Computed values

Nd(IO3)3 (space group P21/c)
functional: r2SCAN meta-GGA
electron eff. mass (11° off the (100) normal): 2.3 m₀
electron effective mass along [010]: 2.7 m₀
effective mass of electrons at an angle of 11° to the crystallographic c axis: 3.9 m₀

arsenic dioxide (space group #2)
functional: r2SCAN+rVV10
phonon cut-off frequency ν_max: 889 cm⁻¹
maximum longitudinal phonon frequency at the Gamma point: 889 cm⁻¹
phonon band centre: 411 cm⁻¹
Debye temperature from the mean phonon frequency: 789 K
max. phononic bandgap width: 26 cm⁻¹
ZPE: 76.5 meV/atom

monoclinic Ca₃WO₆(001) with a W(110) (Im-3m) overlayer, fit 3
functional: r2SCAN+rVV10
remark: this method failed a lab check: work of separation
work of separation: 1.86 J/m^2

C₄H₁₄Br₂N₂NiO₆ (space group #14)
functional: r2SCAN+U+rVV10
mean atomic volume: 10 Å³ per atom
experiment: volume = 9.97 Å³/atom (293 K, diffraction)

InAl2P3 (space group Imm2), at 2 GPa
functional: r2SCAN meta-GGA
frequency of the lowest Γ-point optical mode (negative values denote imaginary frequencies): 94.35 cm⁻¹
lattice thermal conductivity (κxx + κyy + κzz)/3 at 300 K: 35.09 W/m·K
orientation-averaged phonon thermal conductivity at 300 K for isotopically pure material: 35.17 W/m·K

Sc3MgZr2 (space group P4/mmm)
functional: r2SCAN meta-GGA
EFG tensor eigenvalue Vzz for Mg: -0.48 ×10²¹ V/m²
EFG asymmetry parameter η at the Mg site: 0.00
absolute value of eQV_zz/h at the magnesium nucleus: 2.33 MHz
maximum magnesium nuclear quadrupole resonance (NQR) frequency: 0.700 MHz
EFG tensor eigenvalue Vzz for Zr: 1.04 ×10²¹ V/m²
EFG asymmetry parameter η at the Zr site: 0.00

InNd₄Te₃ (space group #139)
functional: r2SCAN meta-GGA
density: 6.88 g/cc
decomposition energy ΔEd (compound minus competing phases): -5 meV/atom
N(EF): 0.32 per eV per atom

bilayer with HfSeS on top of PtS₂
functional: r2SCAN+rVV10
Eb: 14.2 meV Å⁻²
interlayer distance: 3.32 Å
interface dipole Δ: -0.00984 eV

BiSb₇Te₁₂ (space group #12), lead on the bismuth site (Pb(Bi)), under the most favorable growth conditions for the defect
functional: r2SCAN+rVV10 with HSE06 band edges
defect formation energy ΔHD,q (q = 0, EF = EV): 0.00 eV
defect formation energy ΔHD,q (q = -1, EF = EV): 0.00 eV

scandium tantalate (space group #30)
functional: r2SCAN meta-GGA
per-axis rms displacement of Sc atoms from equilibrium at 0 K: 0.040 Å
per-axis rms displacement of Ta atoms from equilibrium at 0 K: 0.027 Å
per-axis rms displacement of O atoms from equilibrium at 0 K: 0.053 Å

HfZn₂GeO₆ (space group #146)
functional: GGA-PBEsol
mean atomic volume: 11 Å³ per atom

MoTaSe₂S₂ (space group #187)
functional: r2SCAN+rVV10
unscreened Drude plasma energy: 1.90 eV
smallest principal Drude plasma energy ħω_p: 0.93 eV
lowest volume plasmon energy Ep: 21.84 eV
interband transition threshold: 0.57 eV
solar-weighted absorptance of an optically thick sample: 67 %
visible transmittance T_vis at a film thickness of 10 nm: 44 %